Calculated properties

Compound & Symmetry & Case & Method & Remark & Result & experiment \\
\hline
rutile GeO2 & P42/mnm & temperature: 300 & r2SCAN & - & lattice thermal conductivity along the most conductive direction at 300 K (BTE, r2SCAN) 62.23 W m⁻¹ K⁻¹; κL (avg., isotopically pure, 300 K, r2SCAN-BTE) 49.33 W m⁻¹ K⁻¹; fractional four-phonon contribution to the inverse lifetime of heat-carrying phonons at 300 K from Boltzmann transport theory at the r2SCAN level 2.5 %; phonon mean free path at 50% cumulative lattice thermal conductivity at 300 K (BTE, r2SCAN) 62.1 nm; BTE-calculated LTC along the a axis at 300 K using r2SCAN 39.01 W m⁻¹ K⁻¹; lattice thermal conductivity along the b axis at 300 K (BTE, r2SCAN) 39.01 W m⁻¹ K⁻¹ & GeO2 (P42/mnm): thermal conductivity 52.9 W/(m K) (film, 1100 nm, along c, 300 K, time-domain thermoreflectance) \\
rhombohedral Cu3NbSe3S & R3m, No. 160 & 300 K & r2SCAN & - & median free path of the heat carriers 65 nm; median heat-carrier speed 1.9 km s⁻¹; median lifetime of heat-carrying phonons 30 ps & - \\
monoclinic CrV2O5 & Cc, No. 9 & - & r²SCAN+U & - & mean Bader effective charge QB of Cr 1.89 e; mean Bader effective charge QB of V 2.07 e; mean Bader effective charge QB of O -1.21 e & - \\
Cs4KLiGa2F12 & R-3m & - & r2SCAN & - & dimensionless Fröhlich coupling strength for electrons 4.94; polaron binding energy for electrons 162 meV; electron polaron effective mass 1.8 m_e; average longitudinal optical (LO) phonon energy 30 meV & - \\
MnTiO3-I & - & - & mBEEF & doubtful: it includes the strain energy of another functional's geometry & ΔHf -2.84 eV/atom & formation enthalpy -2.8193 eV/atom (pyrophanite, 298.15 K) \\
C14H18Br2I2N2 & P-1 & - & r²SCAN+rVV10 & - & distance to the convex hull 171 meV atom⁻¹; atomization energy per atom 4.46 eV/atom; ρ 2.32 g/cm^3; ΔHf (incl. SOC) -0.102 eV/atom & - \\
tetragonal MnAu7 & I4/mmm, No. 139 & - & r2SCAN & - & ΔHf -0.12 eV/atom & - \\
monoclinic Hf3TaPd2Si4 & Cm, No. 8 & - & PBEsol & - & volume per atom 15.9 Å³/atom & - \\
triclinic BaSb2F12 & P-1, No. 2 & - & r²SCAN+rVV10 & - & Ba-projected ⟨ωph⟩ 94 1/cm; Sb-projected ⟨ωph⟩ 245 1/cm; F-projected ⟨ωph⟩ 323 1/cm & - \\
trigonal AlSiO3 & P-31m, No. 162 & v_O, in the growth environment that most promotes this defect & r²SCAN with HSE06 band edges & - & E_form at the VBM (q = +2) -1.94 eV; E_form at the VBM (q = +1) -0.14 eV; E_form at the VBM (q = 0) 2.11 eV; E_form at the VBM (q = -1) 7.96 eV & - \\
LaAg2 & Cmcm & - & r2SCAN & - & ρλ along the worst axis 18.5 ×10⁻¹⁶ Ω m² & - \\
tetragonal CdHfN2 & I-42d, No. 122 & at the lattice parameters of ZnHfN2 & r2SCAN & - & low-frequency dielectric constant 9.8 & - \\